According to PBEsol, NbAs in P6_3/mmc has a B0 of 163 GPa. In experiments on NbAs (tetragonal, I41md), the bulk modulus is 179.6 GPa (powder, 300 K, high-pressure XRD).
According to r2SCAN, BaB4O7 in Pmn21 has a heat of formation of -2.81 eV/atom.
According to r²SCAN+U+rVV10, Tl2V2HBr5 in Cm has a density of 5.74 g/cm3.
According to PBE+D3(BJ), In-site Cd in HgIn2 in I4/mmm (x_Cd = 10%) has an average DOS within approximately ±0.4 eV of the Fermi level of 0.406 states/eV per atom.
According to r2SCAN, TiNbPt8 in Amm2 has a density of 18.38 g/cm3, a decomposition energy (negative if stable) of 14 meV/atom, a cohesion energy of 6.33 eV/atom and a density of states at the Fermi level of 0.57 per eV per atom.
According to r2SCAN, AgAl3Te5 in P1 has a heat of formation of -0.50 eV/atom.
At the revPBE level, alpha-Pt2Si shows a wavenumber of the lowest-lying optical phonon at the Brillouin zone centre (negative if imaginary) of 126.3 cm⁻¹.
According to r2SCAN, CrWSi4N8 in Pm has a density of 5.29 g/cm3, a decomposition energy (negative if stable) of 66 meV/atom and a cohesion energy of 5.93 eV/atom.